Calculated properties

Crystal & Space group & System & experiment & Theory & Remark & Result \\
\hline
K$_{4}$InBr$_{4}$Cl & I4/m & - & - & hybrid DFT (HSE06) & - & theoretical VBM–CBM gap 3.86 eV \\
CeNiBr6 & P-31m & - & - & r2SCAN+U+rVV10 shifted to the HSE06 gap & - & refractive index perpendicular to the c axis at 589 nm 2.15; refractive index at 589 nm for light polarized along c 2.45 \\
NiRhSn$_{2}$ & Pmc2$_{1}$ & - & - & DFT (r2SCAN) & - & CIELAB lightness L* 77; CIELAB a* 2; colour coordinate b* 3; C* value in CIELAB color space 4 \\
YGaN2 & P-4m2 & - & - & DFT (r2SCAN) & - & m$_{e}$* 0.23 m0 \\
MgYAu$_{2}$Cd$_{2}$ & P$\bar{3}$m1 & (0001)-plane biaxial strain: +1.5%, cell clamped out of plane & - & PET-MAD-S 1.6 (machine-learned potential) & - & lowest ω$_{opt}$(Γ) (< 0 if imaginary) 40.37 cm⁻¹ \\
Li$_{4}$Sc$_{3}$InTe$_{8}$ & C2/m & - & - & DFT (r2SCAN) & doubtful: the gap is so narrow that the bands may be inverted & m$_{e}$* 0.19 m0 \\
PdSe$_{2}$ (palladium diselenide) & P2$_{1}$/c & V$_\text{Pd}$ center, under the most favorable growth conditions for the defect & - & r2SCAN+rVV10 with HSE06 band edges & further charges may be stable & defect formation energy of the -2 charge state for E$_{F}$ at the valence band edge 2.35 eV \\
Bi$_{2}$Mo$_{3}$O$_{12}$ (dibismuth trimolybdenum dodecaoxide) & P2$_{1}$/c & F$_\text{i}$ center & - & the study of a defect (r2SCAN, against HSE06's band edges) & - & defect formation energy for a midgap Fermi level, minimized over the allowed atomic chemical potentials 0.88 eV; formation energy of the interstitial with the Fermi level at midgap, referenced to the pure element -1.93 eV \\
Rb$_{2}$GaF$_{5}$ & P4/mmm & - & - & DFT-PBEsol & - & lowest ω$_{opt}$(Γ) (< 0 if imaginary) 59.40 cm⁻¹; orientationally averaged electronic relative permittivity ε$_{r}$,∞ 2.018; n$_{avg}$ (long-wavelength limit, mean over directions) 1.420; birefringence (n$_{e}$ − n$_{o}$) 0.034 \\
NaSr$_{3}$Ti$_{4}$O$_{12}$ & Im$\bar{3}$m & - & - & DFT (r2SCAN) & the magnetic order is undecided & max. atomic moment 0.09 Bohr magnetons; magnetic polarization J 0.05 T; Fermi-level spin polarization magnitude 58 %; energy gain of the FM state over the most stable alternative spin configuration 1 meV per magnetic atom \\
Mg$_{3}$Zn$_{7}$Al$_{2}$ & R$\bar{3}$m & - & - & DFT (r2SCAN) & - & shear modulus of elasticity 29.2 GPa; Young's modulus 77.4 GPa; Poisson coefficient 0.33; density ρ 4.94 g/cm3; bulk modulus (K) 74.4 GPa; universal anisotropy index A^U 0.40 \\
VO$_{2}$ (vanadium dioxide) & Pnma & - & - & r2SCAN+U & - & average on-site plus induced spin moment μ$_{s}$ per V 1 Bohr magnetons \\
CoNb$_{2}$O$_{6}$ (cobalt niobate) & Pbcn & - & volume = 11.32 Å³/atom (diffraction) & r2SCAN+U & - & volume per atom 11.4 Å^3/atom \\
RbGaSn2F8 & P-1 & - & - & r2SCAN+rVV10 shifted to the HSE06 gap & - & refractive index at 589 nm in a direction 46° from the b axis 1.67; refractive index at 589 nm in a direction 44° from the b axis 1.70; refractive index at 589 nm at 43° to the c axis 1.74 \\
NaYbMnO$_{3}$ & Cmcm & - & - & hybrid DFT (HSE06) & - & highest Mn on-site moment magnitude within atom-centered spheres 3.74 Bohr magnetons; highest Yb on-site moment magnitude within atom-centered spheres 0.97 Bohr magnetons \\
Ti3Nb2Mn5 & I4/m & - & - & DFT (r2SCAN) & - & density ρ 7.35 g/cm3; atomization energy per atom 4.38 eV per atom; D(E$_{F}$) 0.68 per eV per atom \\
Tl$_{2}$In$_{2}$CrCl$_{6}$ & C2/m & - & - & r2SCAN+U+rVV10 & - & formation energy -1.08 eV per atom \\
Bi₃CeK₄S₈ & R3̄m, rhombohedral & - & - & r2SCAN+rVV10 & - & magnetic moment per atom 0.06 Bohr magnetons per atom \\
NaCd$_{2}$InTe$_{4}$ & I$\bar{4}$2m & - & - & PBEsol, with the gap widened to HSE06's & - & high-frequency dielectric constant with the band gap corrected to the HSE06 value 6.5; static permittivity ε$_{s}$ (HSE06-corrected band gap) 9.7 \\
Na3Ag2GaS4 & P21/c & temperature: 300 & - & Boltzmann equation in PET-MAD, on a structure that the potential relaxed and DFT didn't & - & MLIP-BTE ⟨κ$_{lat}$⟩ at 300 K 0.45 W m⁻¹ K⁻¹; maximum directional lattice thermal conductivity κ$_{lat}$ at T = 300 K (BTE with MLIP force constants) 0.57 W m⁻¹ K⁻¹; phonon thermal conductivity κ$_{ph}$ in the direction where it is lowest, from the Boltzmann equation with an ML potential at 300 K 0.38 W m⁻¹ K⁻¹; κ$_{L}$,max/κ$_{L}$,min at 300 K (MLIP, BTE) 1.52; isotopically pure mean κ$_{L}$ at 300 K (MLIP, BTE) 0.45 W m⁻¹ K⁻¹; mean relative phonon linewidth at 300 K (BTE, machine-learning potential) 7.77 % \\
a-Hf$_{0.7}$Ga$_{0.3}$O$_{1.85}$/1L MoS$_{2}$ & - & - & - & r2SCAN with hybrid band edges & a learned potential made the glass; this method failed its lab check & ΔE$_{c}$ (barrier for electrons) 1.877 eV; ΔE$_{v}$ (barrier for holes) 2.002 eV \\
Ba$_{2}$Mg$_{4}$AgIn$_{3}$ & P$\bar{4}$m2 & - & - & DFT (r2SCAN) & - & Fermi-level DOS projected onto Ba 5d orbitals (per eV per Ba atom) 0.67; Fermi-level DOS projected onto Ag 4d orbitals (per eV per Ag atom) 0.030; Fermi-level DOS projected onto In 5s orbitals (per eV per In atom) 0.035; Fermi-level DOS projected onto In 5p orbitals (per eV per In atom) 0.86 \\
La$_{2}$Pt$_{4}$ZnSi$_{3}$ & P$\bar{4}$m2 & - & - & DFT (r2SCAN) & metallic, and in good metals electrons carry most of the heat & K/G 3.77; speed of sound (longitudinal) 4.28 km s⁻¹; transverse sound velocity 1.89 km s⁻¹; average sound velocity 2.14 km s⁻¹; Θ$_{D}$ 241 K; theoretical minimum κ$_{L}$ 0.64 W m⁻¹ K⁻¹ \\
MnNb2O6 & Pbcn & - & - & hybrid DFT (HSE06) & - & highest Mn on-site moment magnitude within atom-centered spheres 4.23 Bohr magnetons \\
trigonal bismuth fluoride & - & - & - & DFT (r2SCAN) & - & d$_{NN}$(Bi–F) 2.36 Å \\
HfRu$_{2}$Ga & P4/mmm & - & - & DFT (r2SCAN) & - & average DOS within approximately ±0.2 eV of the Fermi level 0.517 states/eV per atom; average electron speed at the Fermi level 4.718 10⁵ m/s; polarization-averaged intraband plasma energy 5.089 eV; intraband plasma energy for polarisation parallel to the basal plane 4.573 eV; c-axis unscreened plasma energy 5.989 eV; direction-averaged ρλ 11.19 10⁻¹⁶ Ω m² \\
Ca$_{5}$As$_{4}$ & Cmce & - & - & r2SCAN+rVV10 shifted to the HSE06 gap & - & theoretical E$_{onset}$ − E$_{g}$ 0.50 eV; direct absorption onset at α = 10 μm⁻¹ 2.65 eV; direct optical absorption coefficient α at λ = 589 nm 3.4 per μm; limiting efficiency of a 0.5-micrometre-thick solar cell based on the direct absorption spectrum 16.5 % \\
KGeSb & P3m1 & - & - & PET-MAD-S 1.6+D3(BJ) (machine-learned potential) & - & lowest ω$_{opt}$(Γ) (< 0 if imaginary) 97.78 cm⁻¹ \\
CsPbP & P6$_{3}$mc & temperature: 600, bands: hse06, carriers: holes, doping: 19 & - & perturbation theory (r2SCAN) & - & high-frequency dielectric constant ε$_{∞}$ used in the AMSET calculation 9.1 \\
La2SiO5 & I41/amd & - & La2SiO5 (P21/c): refractive index = 1.855 (at 589 nm, middle principal value) & DFT-PBEsol & - & lowest ω$_{opt}$(Γ) (< 0 if imaginary) -55.35 cm⁻¹; orientationally averaged electronic relative permittivity ε$_{r}$,∞ 3.591; n$_{avg}$ (long-wavelength limit, mean over directions) 1.895; birefringence (n$_{e}$ − n$_{o}$) -0.060 \\
AgGa$_{5}$Se$_{4}$S$_{4}$ & P$\bar{4}$2m & - & - & r2SCAN + SOC & The undoped crystal's own electrons and holes change the coefficient by 10 μV/K or more up to 10¹⁸ per cm³ at 900 K, and the second set's often at heavier doping and lower temperature too. Those values hang on the gap, and on giving electrons and holes the same relaxation time. r2SCAN usually makes a gap too narrow. HSE06 gives these bands a gap of 1.49 eV & number density of carriers of each sign without doping at 600 K 5.9e+15 per cm³; number density of carriers of each sign without doping at 900 K 2.3e+17 per cm³ \\
MgMoBr$_{6}$ & R$\bar{3}$ & - & - & hybrid DFT (HSE06) & - & C44 18.91 GPa; maximum local spin moment 1.652 Bohr magnetons; Poisson's ratio (Voigt–Reuss–Hill average) 0.222; longitudinal sound speed in the polycrystalline material 3.168 km s⁻¹; polycrystalline shear wave velocity 1.894 km s⁻¹; Debye temperature derived from elastic moduli 205.8 K \\